- Mo3Sb7 (Ir3Ge7 type, Im-3m, Z = 4): conventional cell volume (experimental) 882.3 Å³, or 22.06 Å³ per atom
- Ba6Ga5N (trigonal, R-3c, hexagonal axes, Z = 6): conventional cell volume (experimental) 2271 Å³, or 31.54 Å³ per atom
- YbFe4P12 (filled skutterudite, Im-3, Z = 2, X-ray diffraction): conventional cell volume (experimental) 472.2 Å³, or 13.89 Å³ per atom
- BaPrMn2O6 (P4/mmm, Z = 1, 295 K, powder X-ray diffraction): conventional cell volume (experimental) 118.2 Å³, or 11.82 Å³ per atom
- C5H5ON3 (P-1, Z = 2, 122 K, diffraction): conventional cell volume (experimental) 269.4 Å³, or 9.62 Å³ per atom
- MnTiO3 (pyrophanite, ilmenite type, R-3, hexagonal axes, 30 atoms per cell, 298 K, X-ray diffraction): conventional cell volume (experimental) 326.3 Å³, or 10.88 Å³ per atom
- C6H7I3N (P-1, 34 atoms per cell, 296 K, diffraction): conventional cell volume (experimental) 543.9 Å³, or 16.00 Å³ per atom
- In3Yb (ordered Cu3Au type, Pm-3m, Z = 1): conventional cell volume (experimental) 98.38 Å³, or 24.60 Å³ per atom
- LaTlGeSe4 (Pbca, 56 atoms per cell, 175 K, diffraction): conventional cell volume (experimental) 1572 Å³, or 28.07 Å³ per atom
- Nb6C5 (C2/m, 22 atoms per cell, diffraction): conventional cell volume (experimental) 263.9 Å³, or 12.00 Å³ per atom
- C7H4BrNO (P21, 28 atoms per cell, 100 K, diffraction): conventional cell volume (experimental) 327.8 Å³, or 11.71 Å³ per atom
- Fe2NiO4 (spinel, Fd-3m, 56 atoms per cell): conventional cell volume (experimental) 583.6 Å³, or 10.42 Å³ per atom
- KNbO3 (cubic perovskite, Pm-3m, 5 atoms per cell, high-temperature cubic phase): conventional cell volume (experimental) 65.01 Å³, or 13.00 Å³ per atom
- Cs3Zr2I9 (P63/mmc, Z = 2, diffraction): conventional cell volume (experimental) 1179 Å³, or 42.10 Å³ per atom
- TiN (rock-salt, Fm-3m, Z = 4, relaxed): conventional cell volume (experimental) 76.33 Å³, or 9.54 Å³ per atom
- Er2NiAs2 (P63/mmc, 10 atoms per cell, powder, X-ray diffraction): conventional cell volume (experimental) 198.1 Å³, or 19.81 Å³ per atom
- Li6CoCl8 (Fm-3m, 60 atoms per cell, powder, X-ray diffraction): conventional cell volume (experimental) 1085 Å³, or 18.08 Å³ per atom
- Ti2Se (Pnnm, Z = 12, diffraction): conventional cell volume (experimental) 592.5 Å³, or 16.46 Å³ per atom
- CaMg(CO3)2 (dolomite, R-3, hexagonal axes, 30 atoms per cell, 297 K): conventional cell volume (experimental) 320.2 Å³, or 10.67 Å³ per atom
- IrO2 (P42/mnm, 6 atoms per cell, powder X-ray diffraction): conventional cell volume (experimental) 63.54 Å³, or 10.59 Å³ per atom
- TlCl (Pm-3m, Z = 1, single crystal): conventional cell volume (experimental) 56.85 Å³, or 28.43 Å³ per atom
- TiGa3 (I4/mmm, Z = 2, diffraction): conventional cell volume (experimental) 126 Å³, or 15.75 Å³ per atom
- LaN (NaCl type, Fm-3m, Z = 4): conventional cell volume (experimental) 149 Å³, or 18.63 Å³ per atom
- CrAgS2 (R3m, hexagonal axes, Z = 3, diffraction): conventional cell volume (experimental) 217.3 Å³, or 18.11 Å³ per atom